| Crystal | Symmetry | lab value | Functional | Remark | Result |
|---|---|---|---|---|---|
| K3MnF6 | P21/c | - | r2SCAN+U | the magnetic order is undecided | maximum atomic magnetic moment μ_max 3.30 Bohr magnetons; μ_0M_s 0.28 T; energy of the lowest non-ferromagnetic order relative to the ferromagnetic state 0.0 meV per magnetic atom |
| LiMnF4 | I41md | - | DFT-r2SCAN | - | maximum atomic magnetic moment μ_max 3.25 Bohr magnetons; μ_0M_s 0.70 T; energy of the lowest non-ferromagnetic order relative to the ferromagnetic state 2.8 meV per magnetic atom |
| GdBiTe3 | R3m | - | r2SCAN+rVV10 | - | maximum atomic magnetic moment μ_max 7.03 Bohr magnetons; μ_0M_s 0.00 T; energy of the lowest non-ferromagnetic order relative to the ferromagnetic state -1 meV per magnetic atom |
| MoF3 | R-3c | ordered moment 3 μB (rhombohedral VF3 type, for Mo, approximate, neutron diffraction) | DFT-HSE06 | - | maximum atomic magnetic moment μ_max 1.71 Bohr magnetons; μ_0M_s 0.00 T; energy of the lowest non-ferromagnetic order relative to the ferromagnetic state -60 meV per magnetic atom |
| OsNCl4 | Cmc21 | - | DFT-r2SCAN | - | maximum atomic magnetic moment μ_max 0.29 Bohr magnetons; μ_0M_s 0.00 T; energy of the lowest non-ferromagnetic order relative to the ferromagnetic state -4 meV per magnetic atom |
| Na5Fe4O9 | Imm2 | - | r2SCAN+U | - | maximum atomic magnetic moment μ_max 3.73 Bohr magnetons; μ_0M_s 0.05 T; energy of the lowest non-ferromagnetic order relative to the ferromagnetic state -225 meV per magnetic atom |
| MnSnN2 | I-42d | - | DFT-r2SCAN | - | maximum atomic magnetic moment μ_max 3.84 Bohr magnetons; μ_0M_s 0.00 T; energy of the lowest non-ferromagnetic order relative to the ferromagnetic state -196 meV per magnetic atom |
| YTe | Pm-3m | - | DFT-PBEsol | - | maximum atomic magnetic moment μ_max 0.22 Bohr magnetons; μ_0M_s 0.09 T; magnitude of the spin polarization at the Fermi level 12 %; energy of the lowest non-ferromagnetic order relative to the ferromagnetic state 7 meV per magnetic atom |
| Fe2PtCu | P4/mmm | - | DFT-r2SCAN | - | maximum atomic magnetic moment μ_max 3.11 Bohr magnetons; μ_0M_s 1.43 T; magnitude of the spin polarization at the Fermi level 45 %; energy of the lowest non-ferromagnetic order relative to the ferromagnetic state 71 meV per magnetic atom |
| YCo3 | C2/m | YCo3 (R-3m): ordered moment 0.55 μB (single crystal, for Co, polarised neutron diffraction), saturation moment per atom 0.38 μB (crystalline, average Co moment) | DFT-r2SCAN | - | maximum atomic magnetic moment μ_max 1.86 Bohr magnetons; μ_0M_s 0.82 T; magnitude of the spin polarization at the Fermi level 47 %; energy of the lowest non-ferromagnetic order relative to the ferromagnetic state 67 meV per magnetic atom |
| Zr3V5Co | Imma | - | DFT-r2SCAN | the magnetic order is undecided | maximum atomic magnetic moment μ_max 1.17 Bohr magnetons; μ_0M_s 0.11 T; magnitude of the spin polarization at the Fermi level 17 % |
| CuFeO2 | P41212 | CuFeO2 (delafosite, R-3m): ordered moment 4.4 μB (for Fe); CuFeO2 (delafossite, rhombohedral, R-3m): saturation moment per atom 1.25 μB (powder, in a saturating field, 8 K, pulsed-field magnetization) | DFT-r2SCAN | - | maximum atomic magnetic moment μ_max 3.52 Bohr magnetons; μ_0M_s 0.00 T; energy of the lowest non-ferromagnetic order relative to the ferromagnetic state -296 meV per magnetic atom |